Calculated properties

CaBeB2O5 [C2]
functional: r2SCAN, of the electrons alone
birefringence Δn: 0.105
refractive index: 1.690

calcite-type ZnCO3
functional: HSE06, of the electrons alone, at long wavelengths
birefringence Δn: 0.208
refractive index: 1.754
measured: size of the birefringence = 0.228 (smithsonite, at 589 nm), refractive index = 1.7

LiSCN [C2/m]
functional: r2SCAN, of the electrons alone, at long wavelengths
birefringence Δn: 0.435
refractive index: 1.757

PbGeS2 [Pmc2_1]
functional: r2SCAN, of the electrons alone
birefringence Δn: 0.215
refractive index: 3.405

Sr2PbSe3 [P-3m1]
functional: r2SCAN, of the electrons alone, at long wavelengths
birefringence Δn: 0.140
refractive index: 2.530

BiGaSe3 [Cm]
functional: r2SCAN, of the electrons alone, at long wavelengths
birefringence Δn: 0.381
refractive index: 2.981

LiAu2P [I4_1/amd]
functional: r2SCAN, of the electrons alone, at long wavelengths
birefringence Δn: 0.042
refractive index: 3.195

AgCuThTe3 [Cmcm]
functional: r2SCAN, of the electrons alone, at long wavelengths
birefringence Δn: 0.132
refractive index: 3.685

TlInS2-II
functional: r2SCAN, of the electrons alone
birefringence Δn: 0.391
refractive index: 2.981
measured: TlInS2 (C2/c): refractive index = 2.56 (in the basal plane, 300 K, Wemple-DiDomenico fit to the index from reflection and transmission)

TlTaBr8 [P-1]
functional: r2SCAN, of the electrons alone, at long wavelengths
birefringence Δn: 0.533
refractive index: 2.258

NaSnCl3 [Pna21]
functional: r2SCAN, of the electrons alone, at long wavelengths
birefringence Δn: 0.054
refractive index: 1.905

WPo3O9 [R-3]
functional: r2SCAN, of the electrons alone, at long wavelengths
birefringence Δn: 0.221
refractive index: 2.491

CdAsS3 [C2/m]
functional: r2SCAN, of the electrons alone, at long wavelengths
birefringence Δn: 0.462
refractive index: 2.480

NiSi5P4 [I-4]
functional: r2SCAN, of the electrons alone, at long wavelengths
birefringence Δn: 0.038
refractive index: 4.014

anglesite (PbSO4) [Pnma]
functional: HSE06, of the electrons alone, at long wavelengths
birefringence Δn: 0.022
refractive index: 1.806
measured: size of the birefringence = 0.017 (anglesite, single crystal, at 589 nm), refractive index = 1.884 (anglesite, single crystal, at 589 nm, mean of the principal indices)

NaPb2SbTe4 [Cm]
functional: r2SCAN, of the electrons alone
birefringence Δn: 0.533
refractive index: 4.394